Simulation summary

1. CsBeI$_{3}$ (space group C2/m): r2SCAN+rVV10 bulk modulus B$_{0}$ 12 GPa
2. BaSrYTaO$_{6}$ (space group P4$_{2}$/n): DFT (r2SCAN) bulk modulus B$_{0}$ 149 GPa
3. FrCsPtSb$_{2}$ (space group Cmcm): r2SCAN+rVV10 bulk modulus B$_{0}$ 19 GPa
4. SrIn (space group Fdd2): DFT (r2SCAN) bulk modulus B$_{0}$ 30 GPa
5. CaTi$_{2}$O$_{5}$ (space group Cmcm): DFT (r2SCAN) bulk modulus B$_{0}$ 148 GPa
6. Zr$_{2}$WRe$_{3}$ (space group P6$_{3}$/mmc): DFT (r2SCAN) bulk modulus B$_{0}$ 254 GPa
7. LaInWO6 (space group P312): PET-OMat-S (machine-learned potential) bulk modulus B$_{0}$ 122 GPa
8. HfTa$_{3}$B$_{4}$ (space group Pmm2): DFT (r2SCAN) bulk modulus B$_{0}$ 271 GPa
9. CsCuO (space group Cmcm): DFT (r2SCAN) bulk modulus B$_{0}$ 23 GPa
10. Cs2HfTe3 (space group C2/c): DFT (r2SCAN) bulk modulus B$_{0}$ 16 GPa
11. La2YAlN (space group P4/mmm): r2SCAN+rVV10 bulk modulus B$_{0}$ 77 GPa
12. C8H6AgN3 (space group P21/c): r2SCAN+rVV10 bulk modulus B$_{0}$ 20 GPa
13. ZnSn(BO$_{3}$)$_{2}$ (space group R$\bar{3}$): DFT (r2SCAN) bulk modulus B$_{0}$ 170 GPa
14. MgCd$_{3}$TeS$_{3}$ (space group Cm): HSEsol bulk modulus B$_{0}$ 57 GPa
15. ZrHfO$_{4}$ (space group I4$_{1}$/a): DFT-PBEsol bulk modulus B$_{0}$ 198 GPa
16. Y6InAl2 (space group Immm): DFT (r2SCAN) bulk modulus B$_{0}$ 54 GPa
17. ScRhIrAl (space group F$\bar{4}$3m): DFT (r2SCAN) bulk modulus B$_{0}$ 196 GPa
18. SrGeO2S (space group Cmcm): DFT (r2SCAN) bulk modulus B$_{0}$ 64 GPa
19. Ti$_{4}$Pd$_{5}$Al (space group Pmmm): DFT (r2SCAN) bulk modulus B$_{0}$ 164 GPa
20. Fe$_{2}$NbSi (space group Fm$\bar{3}$m): DFT (r2SCAN) bulk modulus B$_{0}$ 197 GPa
21. Cu2HgPbS2Te2 (space group Fmm2): PET-MAD-S 1.6 (machine-learned potential) bulk modulus B$_{0}$ 53 GPa
22. BaHg (space group Pm$\bar{3}$m): DFT (r2SCAN) bulk modulus B$_{0}$ 27 GPa
23. SrTb$_{2}$Se$_{4}$ (space group Pnma): DFT (r2SCAN) bulk modulus B$_{0}$ 54 GPa
24. Mo$_{4}$Ir$_{2}$PtAg (space group Pmm2): SevenNet-0 (machine-learned potential) bulk modulus B$_{0}$ 280 GPa
25. LiHoMgWN4 (space group Pc): DFT-PBEsol bulk modulus B$_{0}$ 105 GPa
26. CsClF6 (space group R-3m): DFT (r2SCAN) bulk modulus B$_{0}$ 13 GPa
27. Pt$_{5}$Ge (space group C2/m): MACE-MPA-0 (machine-learned potential) bulk modulus B$_{0}$ 216 GPa
28. V11S16 (space group P-1): DFT (r2SCAN) bulk modulus B$_{0}$ 79 GPa
29. Y$_{2}$CuInTe$_{4}$ (space group Cmcm): r2SCAN+rVV10 bulk modulus B$_{0}$ 42 GPa
30. gray arsenic: HSEsol (remark: it relaxed far from the starting structure) bulk modulus B$_{0}$ 21 GPa [experiment: bulk modulus 41.2 GPa (single crystal, single-crystal X-ray diffraction in helium at room temperature)]
31. Ag$_{5}$CuF$_{8}$ (space group I$\bar{4}$): DFT (r2SCAN) bulk modulus B$_{0}$ 66 GPa
32. CsGa$_{2}$P$_{5}$O$_{16}$ (space group Pc): DFT (r2SCAN) bulk modulus B$_{0}$ 61 GPa